Computed values

* Sc3Au3Sb4 (No. 220): HSEsol volume per atom 21.6 Å³/atom
* RuAuZn2 (No. 123): r2SCAN volume per atom 14.4 Å³/atom
* Co3Cu7 (No. 12): PET-OMat-S (machine-learned potential) volume per atom 11.6 Å³/atom
* ScRuSn2 (Pnma): r2SCAN volume per atom 19.9 Å³/atom
* Ti5Al2C2N (No. 166): PET-OMat-S (machine-learned potential) volume per atom 13.0 Å³/atom
* K2InGaH4 (Amm2): SG4 volume per atom 19.5 Å³/atom
* BaZrPd2Sb2 (No. 164), (0001) in-plane biaxial strain of +1.5%: MACE-MPA-0 (machine-learned potential) volume per atom 25.6 Å³/atom
* NiCl6F2 (No. 12): r²SCAN+U+rVV10 volume per atom 20.2 Å³/atom
* Ti2Rh2Co3Ni (Fmmm): PBEsol volume per atom 12.0 Å³/atom
* Au3TaS3Te (No. 160): HSE06 volume per atom 27.4 Å³/atom
* Be3Mg3SeTe5 (No. 156): HSE06 volume per atom 26.6 Å³/atom
* YAB (YAl3B4O12) (No. 155), under an applied pressure of 16 GPa: r2SCAN volume per atom 8.4 Å³/atom [observed: YAl3B4O12 (R32) at ambient pressure: volume = 9.03 Å³/atom (diffraction)]
* Cs2KTlPb2(CO3)2AtF3 (P-6m2): r2SCAN volume per atom 21.7 Å³/atom
* GaAl3Sb4 (No. 160): OFR2 volume per atom 28.9 Å³/atom
* magnesium antimonide (Mg3Sb2) (No. 12): r2SCAN volume per atom 28.4 Å³/atom [observed: Mg3Sb2 (P-3m1): volume = 26.18 Å³/atom (diffraction)]
* Co2OS (No. 122): PBEsol (remark: not the ground state; doubtful) volume per atom 11.9 Å³/atom
* Ba2LaIrO6 (Fm-3m): r2SCAN volume per atom 15.8 Å³/atom
* Ir2Pd3 (C2/m): HSEsol volume per atom 14.1 Å³/atom
* Er6C3Te2 (No. 164): r2SCAN volume per atom 21.7 Å³/atom
* BaMgAg2Al2 (No. 164): r²SCAN-L volume per atom 24.0 Å³/atom
* Ta2Co (No. 140), (001) in-plane biaxial strain of -1%: HSE06 volume per atom 15.0 Å³/atom [observed: unstrained Ta2Co (I4/mcm): volume = 15.49 Å³/atom (diffraction)]
* Ta2Pd9Ga (No. 123): r2SCAN volume per atom 15.1 Å³/atom
* CaTaNbRu3 (No. 139): r2SCAN volume per atom 17.2 Å³/atom
* Co2RhNi3Mg6 (No. 71), (001) in-plane biaxial strain of -2%: PBEsol volume per atom 13.3 Å³/atom